Computed values

DFT-r2SCAN predicts that HfNb31Ge15B (Cm) has a D_calc of 8.47 g cm⁻³, an energy relative to competing phases of 22 meV per atom, a cohesive energy of the solid of 6.14 eV per atom and an electronic density of states at the Fermi level N(EF) of 0.36 per eV per atom.

DFT-r2SCAN predicts that tetragonal ScZr2Co3 (P4/mmm) has a volume-normalised absorption cross-section of a small spherical particle in water over 400–700 nm of 10 μm²/μm³ and a volume-normalised absorption cross-section of a small spherical particle in water over 700–1350 nm of 7.4 μm²/μm³.

DFT-HSE06 predicts that orthorhombic GeO2 (germanium oxide) (Pmn2_1) has a formation enthalpy of -1.67 eV per atom. Experimentally, GeO2 (amorphous) has a formation enthalpy of -128.4 kcal/mol (298 K).

DFT-r2SCAN predicts that the (010) surface of SiO2 (C2/m) (ending in O over 2 Si) has an azimuthally averaged tensile surface stress of 0.1 N/m.

DFT (LDA) gives monoclinic ordered Cd0.6Zn0.4Te (Cm) ((100) biaxial strain, ε = +1.6%) a calculated minimum direct energy gap of 0.502 eV. Experiment gives Cd0.6Zn0.4Te (alloy, F-43m) a band gap of 1.84 eV (film, 4.5 K, exciton photoluminescence plus binding energy).

r²SCAN+rVV10 predicts that C8H18Cu3N12O6S2 (P-1) has a main component Vzz of the EFG tensor at S of -20.7 ×10²¹ V/m², a ηQ(S) of 0.40, an absolute value of eQV_zz/h at the sulfur nucleus of 34.7 MHz and a highest zero-field quadrupole resonance frequency of the S nuclei of 17.8 MHz.

r²SCAN+rVV10 with HSE06 band edges predicts that Zr(0001) on ThO2(110) (fluorite structure) has a Schottky barrier to the conduction band of 1.96 eV.

DFT-r2SCAN gives tetragonal CaSc2Rh3 (P4/mmm) an unscreened intraband plasma energy of 5.38 eV, a minimum unscreened ħω_p over polarizations of 5.25 eV, a lowest bulk plasmon energy of 10.74 eV, a LSPR quality factor −ε′/ε″ (λ = 633 nm) of 0.66, a solar-weighted absorptance of an optically thick sample of 38 % and a visible light transmission (VLT) through a 10 nm film of 45 %.

MS2 predicts that MgHgS2 (I-42d) has a hole eff. mass (directional harmonic avg.) of 0.567 m_e.

DFT-r2SCAN gives the (2 0 -1) facet of monoclinic MnCoSi2 (P2_1) a work function φ of 4.47 eV.

DFT-r2SCAN predicts that monoclinic Ti3In5 (P2_1/m) has a DOS(EF) of 0.54 per eV per atom.

r²SCAN+rVV10 predicts that orthorhombic Sr3CeS7 (Imm2) has a mean Sr Bader volume of 18.7 Å3, a mean Ce Bader volume of 17.6 Å3 and a mean S Bader volume of 28.7 Å3.

DFT-r2SCAN predicts that cubic YMgAg2 (Fm-3m) (remark: metallic, and in good metals electrons carry most of the heat) has a Wiedemann–Franz electronic thermal conductivity at 300 K of 31 W/m-K, a ratio of bulk modulus to shear modulus of 4.04, a longitudinal sound velocity of 3.83 km/s, a shear sound velocity of 1.65 km/s, a vm of 1.87 km/s, a TD of 201 K and a κL,min of 0.52 W/m-K.

DFT-r2SCAN gives orthorhombic Ca2Ni9Ga (Cmmm) a Fermi-level DOS projected onto Ca 3d orbitals (per eV per Ca atom) of 0.14, a Fermi-level DOS projected onto Ni 3d orbitals (per eV per Ni atom) of 0.80, a Fermi-level DOS projected onto Ga 4s orbitals (per eV per Ga atom) of 0.055 and a Fermi-level DOS projected onto Ga 4p orbitals (per eV per Ga atom) of 0.27.

r²SCAN+rVV10 and r²SCAN predicts that galena (lead sulphide) has a dimensionless Fröhlich coupling strength for electrons of 0.586, a polaron binding energy for electrons of 16 meV, an e⁻ polaron eff. mass of 0.19 m_e, a dimensionless Fröhlich hole–phonon coupling constant of 0.540, a hole polaron binding energy of 15 meV and a polaron-renormalised hole mass of 0.16 m_e.

DFT-r2SCAN predicts that BaScMgPt2 (I-4m2) has a bulk modulus B of 73 GPa.